Computed values

At the r2SCAN level, Ir (iridium) shows a near-Fermi-level density of states (DOS, window half-width ≈ 0.4 eV) of 0.846 states/eV per atom. At the r2SCAN level, TlPbSe₂ (P4/mmm, #123) shows a formation energy from the elements of -0.5 eV per atom. According to HSE06, Cs4Ra2SnAs4 (Cc) has a computed band-gap energy of 1.0 eV. According to G₀W₀@r²SCAN (with r²SCAN's spin-orbit coupling added), LaMgAsI2 (P3m1) has a computed G0W0+SOC direct band gap of 3.05 eV and a computed direct QP gap minus fundamental QP gap (G_0W_0, SOC included) of 0.26 eV. At the PBEsol level, wurtzite zinc sulphide (P6₃mc, #186) (-2% biaxial strain in the (0001) plane) shows an atomic volume of 19 Å3/atom. When unstrained ZnS (P63mc) is measured, the volume is 19.81 Å³/atom (diffraction). At the r2SCAN level, hcp magnesium metal (P6₃/mmc, #194) (+1.5% biaxial strain in the (0001) plane, other dimensions held) shows a near-Fermi-level density of states (DOS, window half-width ≈ 0.2 eV) of 0.397 states/eV per atom, a mean carrier speed at the Fermi energy of 9.285 10⁵ m/s, a polarization-averaged intraband plasma energy of 7.420 eV, an intraband plasma frequency ωp (E ∥ ab) of 7.297 eV, a Drude plasma energy ħω_p along the c axis of 7.659 eV and an orientationally averaged ρλ figure of merit of 10.44 10⁻¹⁶ Ω m². At the r²SCAN+rVV10 level, SnO (stannous oxide) (Cmce, #64) shows a calculated density of 6.33 g/cc, an energy above the lowest-energy combination of other phases of 191 meV per atom and an atomisation energy per atom of 4.43 eV per atom. Experiment gives SnO (P4/nmm) a density of 6.5 g/cm³ and a cohesive energy of 837.1 kJ/mol, or 4.338 eV per atom (enthalpy of atomisation at 298.15 K). At the r2SCAN level, Mg₂RuZn (Fm-3m, #225) shows a shear elastic modulus of 31 GPa and a Young's modulus (Y) of 84 GPa. According to PET-MAD-S 1.6 (machine-learned potential), AlB2-type scandium diboride (P6/mmm, #191) (remark: without LO-TO splitting) has a top zone-centre optical mode of 705 1/cm. At the r2SCAN level, Li2MoO4 (I-4) shows a formation energy from the elements of -2.3 eV per atom. When Li2MoO4 (R-3) is measured, the formation enthalpy is -1520 kJ/mol (298.15 K, National Bureau of Standards evaluation of thermochemical measurements). At the G₀W₀@r²SCAN level, greenockite (cadmium sulphide) shows a min. Eg^dir (G0W0, r2SCAN start) of 2.42 eV and a lowest direct bandgap relative to the fundamental bandgap (one-shot GW from r2SCAN) of 0.00 eV. In experiments on CdS (P63mc), the band gap is 2.4 eV (bulk). At the r²SCAN+rVV10 level, LiYSe2 (R-3m) shows a calculated density of 4.61 g/cc, an energy above the lowest-energy combination of other phases of -61 meV per atom and an atomisation energy per atom of 4.81 eV per atom. At the r2SCAN level, Ba₃PbBr₈ (I4/mmm, #139) shows a calculated density of 4.70 g/cc, an energy above the lowest-energy combination of other phases of 16 meV per atom and an atomisation energy per atom of 3.79 eV per atom. At the r²SCAN+D4 level, Zn(OH)2 (P212121) shows a calculated density of 3.20 g/cc and an energy above the lowest-energy combination of other phases of 4 meV per atom. As measured, it has a density of 3.053 g/cm³ (ε). At the PBE level, Pt (platinum) (+3% biaxial strain in the (001) plane, other dimensions held) shows a near-Fermi-level density of states (DOS, window half-width ≈ 0.2 eV) of 2.035 states/eV per atom, a mean carrier speed at the Fermi energy of 3.728 10⁵ m/s, a polarization-averaged intraband plasma energy of 8.006 eV, an intraband plasma frequency ωp (E ∥ ab) of 7.985 eV, a Drude plasma energy ħω_p along the c axis of 8.050 eV and an orientationally averaged ρλ figure of merit of 3.786 10⁻¹⁶ Ω m². In experiments on unstrained Pt (Fm-3m), the plasma energy is 5.1 eV and the plasma energy is 5.15 eV (Drude fit by eye to infrared optical constants). According to r2SCAN, MgSc₆S₈ (R3m, #160) has a formation energy from the elements of -2.1 eV per atom.